LAK predicts that tetragonal SrMoO4 has a longitudinal wave velocity v_l of 5.30 km s⁻¹, a transverse sound velocity of 2.87 km s⁻¹ and a Debye temperature (Θ_D) of 386 K. As measured, SrMoO4 (I41/a) has a longitudinal speed of sound of 5.106 km/s (298 K, Hill average from single-crystal elastic constants, ultrasonic pulse), a transverse speed of sound of 2.83 km/s (298 K, Hill average from single-crystal elastic constants, ultrasonic pulse) and a Debye temperature of 373 K (calorimetric, relaxation calorimetry).
optB88-vdW gives Ge a longitudinal wave velocity v_l of 4.85 km s⁻¹, a transverse sound velocity of 2.98 km s⁻¹ and a Debye temperature (Θ_D) of 339 K. In the lab, Ge (Fd-3m) shows a longitudinal speed of sound of 5400 m/s, or 5.4 km/s, a transverse speed of sound of 3.18 km/s (298 K, quasi-isotropic) and a Debye temperature of 360 K (diamond type).